Calculations on bcc calcium with r2SCAN yield a calculated band-gap energy of 0.00 eV. Experiment gives Ca (fcc, Fm-3m) a band gap of 0 eV (a metal, no gap).
With DD-r2SCANH with spin-orbit coupling, we obtain for CuAuI2 (I-42d, #122) a calculated band-gap energy of 1.41 eV.
Calculations on H-phase Ti2CS ((0001)-plane biaxial strain: +2%, cell clamped out of plane) with PBEsol yield a calculated band-gap energy of 0.00 eV. In experiments on unstrained Ti2CS (MAX phase, P63/mmc), the band gap is 0 eV (a metal, no gap).
With HSE06, we obtain for indium monotelluride (C2/m, #12) a calculated band-gap energy of 1.02 eV. In experiments on InTe (tetragonal TlSe-type, I4/mcm), the band gap is 0.4 eV (77 K, scanning tunnelling spectroscopy).
Calculations on MgZnSe2 (R-3m) (-3.6% uniaxial strain along [0001]) with r2SCAN+rVV10 yield a calculated band-gap energy of 0.76 eV.
Calculations on cadmium telluride (-1.5% equibiaxial strain in (110)) with r2SCAN+D4 yield a calculated band-gap energy of 1.17 eV. In the lab, unstrained CdTe (F-43m) shows a band gap of 1.44 eV.
With HSE06, we obtain for Pb2AlTaO6 (Fm-3m, #225) a calculated band-gap energy of 3.76 eV.
Calculations on cubic strontium germanate with HSE06 yield a calculated band-gap energy of 2.01 eV. Measurements on SrGeO3 (Pm-3m) find a band gap of 2.8 eV (cubic perovskite).